First-principles data

Crystal & Symmetry & System & Functional & Remark & Result & lab value \\
\hline
Ca3WN3 & P63/m & - & DFT-r2SCAN & - & W 5d electron count per atom (filled states) 4.0; W 5d-band center vs. E_F (occupied states) -4.61 eV; N 2p electron count per atom (filled states) 4.4; N 2p-band center vs. E_F (occupied states) -4.43 eV & - \\
Mn3SnSb & C2/m & - & DFT-r2SCAN & - & mean atomic volume 19.2 Å^3/atom & - \\
Bi4Ti3O12 & Cc & absolute temperature 300 K & DFT-r2SCAN & - & phononic part of the thermal conductivity 1.2 W/(m K); isotope-pure lattice thermal conductivity (LTC) 1.2 W/(m K); lattice thermal conductivity at a grain size of 100 nm 1.2 W/(m K); phonon thermal diffusivity D_ph 0.48 mm²/s; isochoric heat capacity per unit volume 2.58 MJ/(m³ K); heat-capacity-weighted anharmonic linewidth (% of frequency) 7.7 & - \\
RbCeSe2 & R-3m & - & CHGNet 0.3.0 (machine-learned potential) & - & mean atomic volume 33.5 Å^3/atom & volume = 32.86 Å³/atom (153 K, diffraction) \\
Y4GeTe2Se & P2/m & - & r2SCAN+rVV10 & - & second-order elastic constant C44 60.5 GPa; second-order elastic constant C55 59.3 GPa; second-order elastic constant C66 46.4 GPa; second-order elastic constant C15 -21.4 GPa; second-order elastic constant C25 21.8 GPa; second-order elastic constant C35 0.4 GPa & - \\
NbRuMo2 & Imm2 & - & DFT-r2SCAN & - & λ_ep 0.972; electron mean free path at 300 K 3.272 nm & - \\
AlSb & P42/mnm & - & HSE06+SOC & - & intrinsic Seebeck coefficient at 600 K with DOS scattering -453 μV/K; intrinsic Seebeck coefficient at 900 K with DOS scattering -334 μV/K & - \\
r-BN & - & - & r2SCAN and r2SCAN+rVV10 & - & refractive index for light polarized perpendicular to the c axis 2.121; n_c 1.636 & BN (P63/mmc): refractive index = 1.5364 (single crystal, at 589 nm, along c, imaging spectroscopic ellipsometry); BN (hexagonal, P63/mmc): refractive index = 2.2 (at 500 nm, in the basal plane, 300 K) \\
amorphous Co69Nb17W14 & - & - & DFT-r2SCAN & a learned potential made the glass & mass density 10.740 g/cm3; average number of nearest neighbors per atom 12.485; average distance between bonded atoms 2.631 Å; energy of formation 0.153 eV/atom & - \\
Cs2Ag3CeF12 & C2 & - & r2SCAN shifted to the HSE06 gap & - & computed absorption onset energy minus bandgap 0.09 eV; photon energy hν at the 10 per micron onset of direct absorption 2.67 eV; direct absorption coefficient at 589 nm 0.00 per μm; ideal solar cell efficiency η (thickness L = 0.5 μm, direct absorption) 9.2 % & - \\
Cs3RuF6 & C2/m & - & DFT-HSE06 & - & maximum absolute local magnetic moment on Ru (atomic-sphere integration) 0.67 Bohr magnetons & - \\
Y2Pt4ZnGe3 & P-4m2 & - & DFT-r2SCAN & - & mean Bader atomic volume of yttrium 15.5 Å³; mean Bader atomic volume of platinum 23.1 Å³; mean Bader atomic volume of zinc 12.8 Å³; mean Bader atomic volume of germanium 15.4 Å³ & - \\
C2H10Cl2N2O & P21/c & - & r2SCAN+rVV10 & - & V_zz(O) -15.8 ×10²¹ V/m²; η of the EFG at O 0.95; O quadrupolar coupling constant C_Q (absolute value) 9.78 MHz; highest nuclear quadrupole resonance frequency of oxygen 2.61 MHz & - \\
SrLaAuTe3 & Pnma & - & r2SCAN+rVV10 & - & V_zz(Sr) -1.99 ×10²¹ V/m²; η of the EFG at Sr 0.65; Sr quadrupolar coupling constant C_Q (absolute value) 14.6 MHz; highest nuclear quadrupole resonance frequency of strontium 2.35 MHz; η of the EFG at La 1 & - \\
K2Li2SSe & P4mm & - & PET-MAD-S 1.6 (machine-learned potential) & - & lowest zone-center optical phonon frequency (negative if imaginary) 98.99 cm-1 & - \\
Sc2AgZn16 & R3m & - & DFT-r2SCAN & - & ρ 7.21 g/cm3; formation energy ΔE_cp relative to the most competing phases 2 meV atom⁻¹; atomization energy per atom 2.01 eV/atom; total DOS at the Fermi energy 0.29 per eV per atom & - \\
Sr3B6O11F2 & P21 & interstitial F & r2SCAN with HSE06 band edges & - & unpaired-spin count for q = +1 0.00; unpaired-spin count for q = 0 1; unpaired-spin count for q = -1 0.00 & - \\
SrV3Sb4 (001) surface & Fmmm & - & DFT-PBEsol & - & surface energy σ 0.28 J/m² & - \\
LuGaO & P21/c & - & DFT-r2SCAN & - & mean atomic volume 16.1 Å^3/atom & - \\
PtIn6Ga2O8 & Fm-3m & absolute temperature 600 K & DFT-r2SCAN & - & percentage ratio of third-order to harmonic forces under classical thermal sampling 23; % of heat-carrying phonon scattering from 4ph processes 11; percentage of κ_lat carried by phonon coherences 9 & - \\
VMoO5 & Pnma & - & DFT-r2SCAN & - & ρ 4.18 g/cm3; formation energy ΔE_cp relative to the most competing phases 43 meV atom⁻¹; atomization energy per atom 5.78 eV/atom & - \\
ScZn2Ge & P4/mmm & - & DFT-r2SCAN & - & NN Sc–Ge separation 2.79 Å; minimum Zn–Zn interatomic distance 2.79 Å & - \\
Sr4CaCr2O6S2 & P-4m2 & - & r2SCAN shifted to the HSE06 gap & - & photon energy hν at the 1 per micron onset of direct absorption 3.46 eV; computed absorption onset energy minus bandgap 0.16 eV; photon energy hν at the 10 per micron onset of direct absorption 5.15 eV; direct absorption coefficient at 589 nm 0.00 per μm; ideal solar cell efficiency η (thickness L = 0.5 μm, direct absorption) 1.4 % & - \\
Li2InAlS2Se2 & P1 & - & r2SCAN+SOC & doubtful: it includes the strain energy of another functional's geometry & ΔH_f -1.24 eV/atom & - \\
La8Ga2Si & C2/m & - & DFT-r2SCAN & - & width of the energy range where the principal components of Re ε differ in sign 0.00 eV; average imaginary part of the interband relative permittivity (800–2500 nm) 49 & - \\
SrCu2(SeO3)2Cl2 (101) surface & P21 & outermost layer CuCl, subsurface SeO & DFT-r2SCAN & - & Δz of surface Cu (positive away from the slab center) -0.76 Å; Δz of surface Cl (positive away from the slab center) -0.11 Å & - \\
Bi2ZnTiO6 & I4mm & - & DFT-r2SCAN & - & Bader partial charge averaged over Bi sites 1.95 e; Bader partial charge averaged over Zn sites 1.34 e; Bader partial charge averaged over Ti sites 2.27 e; Bader partial charge averaged over O sites -1.25 e & - \\
TiO(SO4)·H2O & P212121 & (001) surface, ending in O over OH, from the bulk band edges & DFT-r2SCAN & - & valence band maximum below the vacuum level 7.81 eV & - \\
LaHBr2 & P63/mmc & - & r2SCAN+rVV10 & - & maximum phonon frequency ω_max at the Gamma point (no NAC) 1019 cm-1; position of the strongest Raman peak between 120 and 400 cm⁻¹ 149 cm-1; Raman scattering efficiency of the strongest peak in the 120–400 cm⁻¹ range 298.7 10⁻⁹ per cm and steradian; fraction of the full spectrum's integrated Raman intensity due to the strongest line from 120 to 400 cm⁻¹ 54 %; total Raman dS/dΩ (non-LO modes, 120–400 cm⁻¹) 358.2 10⁻⁹ per cm and steradian & - \\
ScZrIrPt & F-43m & - & DFT-r2SCAN & - & plasma frequency 5.96 eV; root mean square (RMS) electron velocity on the Fermi surface 5.88 ×10⁵ m/s; figure of merit ρ_0λ 8.52 ×10⁻¹⁶ Ω m² & - \\
wurtzite-derived Mg2SbN3 & Cmc21 & hole self-trapping & DFT-r2SCAN & - & trapping energy 0.06 eV; energy level above the valence band maximum 0.51 eV; energy cost of the lattice distortion 0.45 eV & - \\
In2Al2Ga2Te5Se & Cm & +3% axial strain in the [010] direction & HSE06+D3 & - & computed smallest valence-to-conduction band gap at the same k-point 1.477 eV; strain energy E_s 4.828 meV atom⁻¹; applied uniaxial stress (σ > 0 for tension) 1.667 GPa & - \\